Simulation summary

According to r2SCAN+rVV10, Cd5 Se1 Te4 in R3m has a formation energy of -0.55 eV per atom.
According to PBEsol, B2 ZrCo in Pm3̄m has a formation energy of -0.30 eV per atom. When it is measured, the formation enthalpy is -71.6 kJ/mol (298 K, direct synthesis calorimetry).
According to BLYP, B6 Eu1 in Pm3̄m has a formation energy of -0.51 eV per atom.
At the r2SCAN level, Ac1 Li1 O4 Te1 in P2₁/m shows a formation energy of -2.31 eV per atom.
According to r2SCAN+rVV10, Rb2(N3)I in P4/mbm has a formation energy of -0.74 eV per atom.
According to r2SCAN+rVV10, O3 S1 in R3̄c has a formation energy of -0.36 eV per atom. When O3 S1 (phase not stated) is measured, the formation enthalpy is -454.51 kJ/mol (298.15 K).
At the r2SCAN+rVV10 level, Rb8 S1 Sb2 in Immm shows a formation energy of -0.69 eV per atom.
At the HSEsol level, Br24 Li6 Sb1 Sn8 in C2/c shows a formation energy of -0.99 eV per atom.
At the r2SCAN+rVV10 level, Na2ZnSnS4 in Pc shows a formation energy of -0.98 eV per atom.
According to r2SCAN+U, Mn1 Mo1 Nb1 O6 in P4₂nm has a formation energy of -2.41 eV per atom.
According to PET-OMat-S (machine-learned potential), CsCl-type LaSb in Pm3̄m has a formation energy of -1.01 eV per atom. When LaSb (NaCl type, Fm-3m) is measured, the formation enthalpy is -70.8 kcal/mol.
According to PET-MAD-S 1.6 (machine-learned potential), Cd3Sn2SeTe4 in Imm2 has a formation energy of -0.39 eV per atom.
According to r2SCAN, Nb1 O8 Se2 Y1 in Cmce has a formation energy of -2.14 eV per atom.
According to r2SCAN, Ag1 Ga1 In1 in F4̄3m has a formation energy of 0.03 eV per atom.
At the r2SCAN+rVV10 level, Hg8 Pd5 Te2 in P4̄m2 shows a formation energy of -0.19 eV per atom.
According to r2SCAN, CaYCuS3 in Pnma has a formation energy of -1.90 eV per atom.
According to r2SCAN, SrCu2SiS4 in P3121 has a formation energy of -1.08 eV per atom.
At the r2SCAN level, Co5 La1 in Imma shows a formation energy of 0.04 eV per atom.
According to r2SCAN, Bi2 Li1 O6 Sc1 in R3 has a formation energy of -1.94 eV per atom.
At the RPA@PBEsol level, RuZrTaN2 in R3m (remark: doubtful: it includes the strain energy of another functional's geometry) shows a formation energy of -0.74 eV per atom.
According to r2SCAN+rVV10, Ca1 P4 Sr2 U1 in P2/m has a formation energy of -1.23 eV per atom.
At the r2SCAN+U+rVV10 level, Cl4 Cs2 Mn1 in I4/mmm shows a formation energy of -2.07 eV per atom. Measurements on Cl4 Cs2 Mn1 (phase not stated) find a formation enthalpy of -333.8 kcal/mol (298 K, solution calorimetry).
At the r2SCAN level, Cs1 O6 Te2 in Fd3̄m shows a formation energy of -1.28 eV per atom.
At the r2SCAN level, Al1 Ga1 Zn1 in I4mm shows a formation energy of 0.08 eV per atom.